Simulation summary

| compound | symmetry | theory | bulk modulus B<sub>0</sub> [GPa] | experimental value |
|---|---|---|---|---|
| Zr3Rh2PdAlIn2 | Amm2 | SevenNet-l3i5 (machine-learned potential) | 98 | - |
| Sr-Au-Zn compound SrAu<sub>2</sub>Zn<sub>4</sub> | P4<sub>2</sub>/mnm | r2SCAN meta-GGA | 81 | - |
| TeSe<sub>5</sub> | C2 | r²SCAN+rVV10 | 22 | - |
| ordered Cs1.5Rb0.5KAs | P3m1, #156 | PET-OMAD-S (machine-learned potential) | 12 | - |
| Fe-Ru-Ni compound Fe<sub>8</sub>RuNi | P3m1 | PET-OMat-S (machine-learned potential) | 146 | - |
| Y-Zr-In compound Y<sub>4</sub>ZrIn<sub>5</sub> | P4/mmm | r2SCAN meta-GGA | 68 | - |
| TiSi<sub>4</sub>C<sub>5</sub> | Cm | PET-OMat-S (machine-learned potential) | 138 | - |
| Co-Ga compound CoGa | R-3m | r2SCAN meta-GGA | 171 | - |
| Ta-Co-Ni-Ga compound TaCoNiGa | F-43m | DFT (PBEsol) | 223 | - |
| Ba<sub>2</sub>CaGa<sub>2</sub>As<sub>4</sub> (barium calcium gallium arsenide) | C2/m | r²SCAN+rVV10 | 46 | - |
| Rb2K2Ag2AsP | Pm | N12 | 20 | - |
| Ti<sub>3</sub>VO<sub>6</sub> (titanium vanadium oxide) | Pc | r2SCAN meta-GGA | 219 | - |
| Ag<sub>6</sub>GaSb (silver gallium antimonide) | P4/mmm | r2SCAN meta-GGA | 92 | - |
| SrGe<sub>2</sub>Se<sub>3</sub> | P-3m1 | PET-OMat-S (machine-learned potential) | 50 | - |
| Sr<sub>2</sub>AuP (strontium gold phosphide) | R3m | DFT (PBEsol) | 34 | - |
| K<sub>3</sub>TlTiO<sub>2</sub>F<sub>4</sub> | Cm | r²SCAN+rVV10 | 48 | - |
| CuGa<sub>3</sub>As<sub>2</sub>Se<sub>2</sub> | P-4m2 | r2SCAN meta-GGA | 71 | - |
| BaNb<sub>2</sub>V<sub>2</sub>O<sub>11</sub> (barium niobium vanadium oxide) | R-3m | r2SCAN meta-GGA | 92 | - |
| Mg-Ni-Ir compound MgNiIr | Imma | r2SCAN meta-GGA | 176 | - |
| MgGePN | I212121 | r2SCAN meta-GGA | 95 | - |
| Sc2HfP | Cmcm | r2SCAN meta-GGA | 98 | - |
| VRh2Pt4 | C2/m | r2SCAN meta-GGA | 258 | - |
| AsTeSe<sub>4</sub> | C2/m | r²SCAN+rVV10 | 37 | - |
| Mg<sub>2</sub>Nb<sub>3</sub>VN<sub>6</sub> (magnesium niobium vanadium nitride) | P6<sub>3</sub>/mcm | r2SCAN meta-GGA | 250 | - |
| Sr<sub>4</sub>Cu<sub>4</sub>SbAs<sub>3</sub> | I4mm | SevenNet-l3i5 (machine-learned potential) | 37 | - |
| Sc<sub>6</sub>In<sub>2</sub>B (scandium indium boride) | Fm-3m | r2SCAN meta-GGA | 70 | - |
| Lu3TlC | Pm-3m | r2SCAN meta-GGA | 94 | - |
| TlHfO(AsO4) | P41 | r2SCAN meta-GGA | 66 | - |
| Cs<sub>2</sub>Y<sub>2</sub>CaMgSe<sub>6</sub> | Amm2 | DFT (PBEsol) | 21 | - |
| Sb<sub>2</sub>Te<sub>2</sub>Se | Immm | DFT (PBEsol) | 39 | Sb2Te2Se (R-3m): bulk modulus = 44 GPa (powder, high-pressure X-ray diffraction) |
| Y<sub>2</sub>GaS (yttrium gallium sulfide) | R-3m | r2SCAN meta-GGA | 78 | - |
| KNaLiBaInTe<sub>3</sub> | P3m1 | r2SCAN meta-GGA | 16 | - |